Computed values

monoclinic Cu3AgLu4O12 (Pm, #6) was studied in PET-MAD, quasi-harmonic to first order, at constant pressure (on a structure that the potential relaxed and DFT didn't), where its constant-pressure heat capacity at 300 K from a machine-learning potential equals 392 J/(mol K).

Within PET-OMAD-S (machine-learned potential), cubic AlNi2Zr (Fm-3m, #225) is found to have a lowest q = 0 optical phonon frequency ν_opt (minus sign if imaginary) of 100.7 cm^-1, an isotropically averaged linear thermal expansion coefficient (TEC) at 300 K of 13.46 10⁻⁶/K, a thermodynamic Grüneisen parameter γth at 300 K of 2.192, a Cp (300 K) of 95.76 J/(mol K) and a standard entropy at 298.15 K of 135.08 J/(mol K).

Within harmonic phonons (r2SCAN+U, with PBEsol+U's Born charges), orthorhombic ferrous fluoride (FeF2) (Pbca, #61) is found to have an ω_upper/ω_lower of the lowest-lying phonon gap (r2SCAN+U, 1 if none) of 1, a r2SCAN+U ZPE of 48.0 meV/atom, a r2SCAN+U vibrational entropy S_vib at 298 K of 71.4 J/(mol K) and a CV at 298 K (harmonic, r²SCAN+U) of 64.8 J/(mol K). As measured, FeF2 (P42/mnm) has a standard entropy of 86.97 J/(mol K) (298 K) and a heat capacity of 68.1 J/(mol K) (298.15 K, evaluated compilation).

Within a learned potential, quasi-harmonic to first order, at constant pressure, on a structure that the potential relaxed and DFT didn't, CuAuSn (Pnma) is found to have a constant-pressure heat capacity at 300 K from a machine-learning potential of 74.7 J/(mol K).

Within GGA-PBEsol, 2H-silver indium oxide (AgInO2) is found to have a lowest q = 0 optical phonon frequency ν_opt (minus sign if imaginary) of 28.87 cm^-1, an isotropically averaged linear thermal expansion coefficient (TEC) at 300 K of 6.433 10⁻⁶/K, a linear thermal expansion coefficient perpendicular to the c axis at 300 K of 8.271 10⁻⁶/K, a linear thermal expansivity along c at 300 K of 2.758 10⁻⁶/K, a thermodynamic Grüneisen parameter γth at 300 K of 0.975 and a Cp (300 K) of 83.04 J/(mol K).

orthorhombic Au2PdTa (Pmmn, #59) (element: Au) was studied in a learned potential, harmonic, at constant volume, on a structure that the potential relaxed and DFT didn't, where its harmonic vibrational heat capacity at T = 298 K using a machine-learning force field (MLFF) equals 96.8 J/(mol K).

cubic Sn3Y (at: R) was studied in r2SCAN, harmonic, where its upper-to-lower edge frequency ratio of the lowest phonon band gap (r2SCAN, 1 if no gap) equals 1, its zero-point energy EZP from r2SCAN phonons equals 15.7 meV/atom, its r2SCAN phonon entropy Sph(298 K) equals 199.2 J/(mol K) and its ω_min(R) (r²SCAN, negative if imaginary) equals 5 cm^-1.

Within GGA-PBEsol, tetragonal ZnCd2S3 (I-4m2, #119) is found to have a lowest q = 0 optical phonon frequency ν_opt (minus sign if imaginary) of 47.66 cm^-1, an isotropically averaged linear thermal expansion coefficient (TEC) at 300 K of 4.970 10⁻⁶/K, a thermodynamic Grüneisen parameter γth at 300 K of 0.595, a Cp (300 K) of 138.12 J/(mol K) and a standard entropy at 298.15 K of 204.48 J/(mol K).

hexagonal Li2Cs3GeAs3 (P-62m, #189) was studied in a learned potential, harmonic, on a structure that the potential relaxed and DFT didn't, where its MLIP ratio of the top to the bottom of the first phonon gap (1 if gapless) equals 1.39, its MLIP zero-point energy E_ZPE equals 28.3 meV/atom and its vibrational entropy at 298 K from a machine-learning potential equals 366.3 J/(mol K).

triclinic NbFe2HgO6 (P-1, #2) was studied in PET-OMat, harmonic (on a structure that the potential relaxed and DFT didn't), where its MLIP ratio of the top to the bottom of the first phonon gap (1 if gapless) equals 1.05, its MLIP zero-point energy E_ZPE equals 60.5 meV/atom, its vibrational entropy at 298 K from a machine-learning potential equals 229 J/(mol K) and its harmonic vibrational heat capacity at T = 298 K using a machine-learning force field (MLFF) equals 198 J/(mol K).

Within PBEsol, harmonic, orthorhombic PtTaSi (Pnma, #62) (element: Pt) is found to have an ω_upper/ω_lower for the first phonon band gap (PBEsol, 1 if none) of 1.97, a phonon zero-point energy (ZPE) with the PBEsol functional of 36.8 meV/atom, a PBEsol vibrational entropy S_vib at 298 K of 97.8 J/(mol K), a Pt-projected mean phonon frequency from PBEsol of 116 cm^-1, a mean force constant of Pt (PBEsol) of 195 N/m and a Pt RMS thermal displacement per Cartesian direction at 0 K from PBEsol of 0.0298 Å.

Within GGA-PBEsol, beta-tin silicon (Si) (I41/amd, #141) is found to have an isotropically averaged linear thermal expansion coefficient (TEC) at 300 K of 11.67 10⁻⁶/K, a thermodynamic Grüneisen parameter γth at 300 K of 1.620, a Cp (300 K) of 22.88 J/(mol K) and a standard entropy at 298.15 K of 25.78 J/(mol K). In the lab, Si (Fd-3m) shows a Grüneisen parameter of 0.44 (single crystal, 300 K). In the lab, Si (cubic, Fd-3m) shows a heat capacity of 20 J/(mol K) (single crystal) and a standard entropy of 4.5 cal/(mol K). In the lab, Si (phase not stated) shows a linear thermal expansion coefficient of 2.6 10⁻⁶/K (silicon die, TMA).

monoclinic W2LuTbC3 (Cm, #8) was studied in PET-OMat, quasi-harmonic to first order, at constant pressure, on a structure that the potential relaxed and DFT didn't, where its constant-pressure heat capacity at 300 K from a machine-learning potential equals 140.7 J/(mol K).

Within PBEsol, quasi-harmonic to first order, at constant pressure, with the electrons' part, if any, MoGaB (I41/amd) is found to have a molar heat capacity Cp at 300 K using the PBEsol functional of 62.1 J/(mol K).

Within PBEsol, quasi-harmonic to first order, at constant pressure, cubic TcScCaH6 (F-43m, #216) is found to have a molar heat capacity Cp at 300 K using the PBEsol functional of 126.9 J/(mol K).

Within PBEsol, harmonic, perovskite NiCaH3 is found to have an ω_upper/ω_lower for the first phonon band gap (PBEsol, 1 if none) of 2.71, a phonon zero-point energy (ZPE) with the PBEsol functional of 120.4 meV/atom, a PBEsol vibrational entropy S_vib at 298 K of 64.5 J/(mol K), a constant-volume heat capacity at 298 K (PBEsol, harmonic approximation) of 64.0 J/(mol K) and a PBEsol phonon frequency of the octahedral tilting mode (imaginary shown as negative) of 698 cm^-1.

Rh2BeSi (Fm-3m) was studied in r2SCAN, harmonic, where its upper-to-lower edge frequency ratio of the lowest phonon band gap (r2SCAN, 1 if no gap) equals 1.18, its zero-point energy EZP from r2SCAN phonons equals 47.7 meV/atom and its r2SCAN phonon entropy Sph(298 K) equals 95.2 J/(mol K).

full-Heusler SnNi2Ti (under 4 GPa) was studied in GGA-PBEsol, where its lowest q = 0 optical phonon frequency ν_opt (minus sign if imaginary) equals 126.3 cm^-1, its isotropically averaged linear thermal expansion coefficient (TEC) at 300 K equals 15.32 10⁻⁶/K, its thermodynamic Grüneisen parameter γth at 300 K equals 2.991, its Cp (300 K) equals 99.88 J/(mol K) and its standard entropy at 298.15 K equals 145.12 J/(mol K). When SnNi2Ti (cubic full Heusler, Fm-3m) at ambient pressure is measured, the linear thermal expansion coefficient is 13.3 10⁻⁶/K (295 K, dilatometry).

Within r2SCAN+rVV10, quasi-harmonic to first order, at constant pressure, with the electrons' part, if any, K2Te (Fm-3m) is found to have a CP (r²SCAN, T = 300 K) of 75.6 J/(mol K).

Within PBEsol+DMFT at 600 K, LiTcO3 (R3c) (double counting: following, kelvin: 600) is found to have a DMFT magnetic-ion character of the band-edge states (lesser of the two edge values, 0 if there is no gap or a broad band defines it) of 0.0 % and an electronic heat capacity coefficient by DMFT of 13.5 mJ/(mol K²).

Within GGA-PBEsol, tetragonal ditantalum silicide (Ta2Si) (I4/mcm, #140) is found to have a lowest q = 0 optical phonon frequency ν_opt (minus sign if imaginary) of 109.6 cm^-1, an isotropically averaged linear thermal expansion coefficient (TEC) at 300 K of 5.624 10⁻⁶/K, a thermodynamic Grüneisen parameter γth at 300 K of 1.620, a Cp (300 K) of 68.67 J/(mol K) and a standard entropy at 298.15 K of 89.28 J/(mol K). Experiment gives it a standard entropy of 105.5 J/(mol K) (298 K).

tetragonal ScLuP2O8 (I-4m2, #119) was studied in GGA-PBEsol, where its standard entropy at 298.15 K equals 185.0 J/(mol K), its n_avg (long-wavelength limit, mean over directions) equals 1.905 and its birefringence Δn (ne − no) equals 0.128.

Within PET-OMAD-S (machine-learned potential), cubic palladium (Pd) (Fm-3m, #225) is found to have an isotropically averaged linear thermal expansion coefficient (TEC) at 300 K of 12.95 10⁻⁶/K, a thermodynamic Grüneisen parameter γth at 300 K of 2.938, a Cp (300 K) of 24.64 J/(mol K) and a standard entropy at 298.15 K of 35.48 J/(mol K). In the lab, it shows a linear thermal expansion coefficient of 11.8 10⁻⁶/K (296 K, annealed), a Grüneisen parameter of 2.23 (fcc), a heat capacity of 26 J/(mol K) (298.15 K, evaluated compilation) and a standard entropy of 9.06 cal/(mol K) (fcc).

Within r2SCAN+U, harmonic, Li4WO5 (Cm) is found to have an ω_upper/ω_lower of the lowest-lying phonon gap (r2SCAN+U, 1 if none) of 1.04, a r2SCAN+U ZPE of 73.5 meV/atom and a r2SCAN+U vibrational entropy S_vib at 298 K of 162 J/(mol K).